With r2SCAN, we obtain for scandium silver antimonide (ScAg2Sb) [P4/mmm] a density of states within about 0.2 eV of the Fermi level of 0.294 states/eV per atom, a mean Fermi velocity of 5.593 10⁵ m/s, a Drude plasma energy (mean over directions) of 3.925 eV, a Drude plasma energy (in the basal plane) of 4.449 eV, a Drude plasma energy (along c) of 2.577 eV and a resistivity times mean free path, ρλ (mean over directions) of 22.39 10⁻¹⁶ Ω m².
With r2SCAN, we obtain for LaSc2Ir2 intermetallic [I4/mmm] a permittivity at 633 nm (ε1) of 1.6 and a permittivity at 633 nm (ε2) of 16.
With r²SCAN+rVV10 with HSE06 band edges, we obtain for Zr-site Nb (NbZr) in 1T-ZrS2 a transition level above valence band (+1/0) of 1.01 eV and a transition level below conduction band (+1/0) of 0.67 eV.
With r2SCAN, we obtain for Sc3Ir2In intermetallic [P4/mmm] an interband ε2 (0.5 eV) of 30, an interband ε2 (0.75 eV) of 26, an interband ε2 (1 eV) of 34, an interband ε2 (1.25 eV) of 48, an interband ε2 (1.5 eV) of 28 and an interband ε2 (2 eV) of 16.
Calculations on scandium sulfide (Sc6S5) [C2/m] with r²SCAN+rVV10 yield a bulk modulus of 99 GPa.
Calculations on ordered Mg0.75Zn0.25V2O4 [C2] with r²SCAN+U yield a volume of 10.7 Å³/atom.
Calculations on B36 C1 Ca2 Si9 [Cm] with r2SCAN yield a states at the Fermi level of 0.25 per eV per atom.
With Boltzmann equation in PET-OMat, on a structure that the potential relaxed and DFT didn't, we obtain for Ga2SnV2O8 [C2/m] (temperature: 300) a share of the lattice thermal conductivity that is tunnelling between modes at 300 K by the Boltzmann equation in a learned potential of 1.91 %, a share of the heat-carrying phonons' scattering that is by four-phonon collisions at 300 K by the Boltzmann equation in a learned potential of 4.8 %, a free path beyond which half of the heat is carried at 300 K by the Boltzmann equation in a learned potential of 50.2 nm, a lattice thermal conductivity along a at 300 K by the Boltzmann equation in a learned potential of 9.60 W/(m K), a lattice thermal conductivity along b at 300 K by the Boltzmann equation in a learned potential of 27.37 W/(m K) and a lattice thermal conductivity along c at 300 K by the Boltzmann equation in a learned potential of 11.65 W/(m K).
With HSE06 with spin–orbit coupling, we obtain for valence-band holes in Ag1 Cd1 Cu1 Ge1 Se4 [I-4] a Seebeck coefficient at 600 K (doping 1e+18 per cm³) of 611 μV/K, a Seebeck coefficient at 600 K (doping 1e+19 per cm³) of 415 μV/K, a Seebeck coefficient at 600 K (doping 1e+20 per cm³) of 234 μV/K and a Seebeck coefficient at 600 K (doping 1e+21 per cm³) of 105 μV/K.
With r²SCAN+rVV10, we obtain for NpS2Cl2 [C2/m] a bulk modulus of 20 GPa.
With r2SCAN, we obtain for Al substituting for Cd (site 1 of 2) in Cd2HgSe3 [R3] (1 in 8) a lattice constant a of 7.545 Å, a lattice constant c of 21.14 Å, a mean distance from the doped site to its 4 nearest neighbours of 2.439 Å and a change in volume per atom of -0.478 %.
Calculations on chromium boride (CrB2) [P6_3/mmc] with r2SCAN yield a shear modulus of 251.2 GPa and a Young's modulus of 583 GPa. Experiment gives CrB2 (P6/mmm) a shear modulus of 175 GPa (single crystal, 300 K, rectangular parallelepiped resonance) and a Young's modulus of 540 GPa.
With PBEsol, we obtain for Ba2 O2 Te1 [C2/m] (remark: without LO-TO splitting) a highest zone-center phonon of 869 cm-1.
With PBEsol, we obtain for ordered In0.75Ga0.25Se0.25S0.75 [Pm] (under biaxial strain of -2% in the (001) plane) (remark: doubtful: it relaxed to a cell whose proportions differ from the given one's by over 8%) a volume of 22.2 Å³/atom.
With r2SCAN, we obtain for γ-Y2Si2O7 [P2_1/c] a static dielectric constant of 9.2.
Calculations on Y3AgGa3 intermetallic [C2/m] with r2SCAN yield a unscreened plasma energy of free electrons of 2.38 eV, a least unscreened plasma energy over polarisations of 1.89 eV, a lowest plasmon of 13.26 eV, a plasmonic quality −ε1/ε2 at 633 nm of 0.19, a sunlight absorbed by an opaque piece of 46 % and a daylight through a 10 nm film of 36 %.